Measured properties

| formula | cell volume [Å³], measured |
|---|---|
| GeTe (rhombohedral, R3m, hexagonal axes, 6 atoms per cell) | 160.5 |
| Ti2O3 (corundum type, R-3c, hexagonal axes, 30 atoms per cell) | 312.8 |
| LiNH2 (tetragonal, I-4, Z = 8) | 257.1 |
| Li2La2Ge3 (Cmcm, Z = 4, 200 K, diffraction) | 603.4 |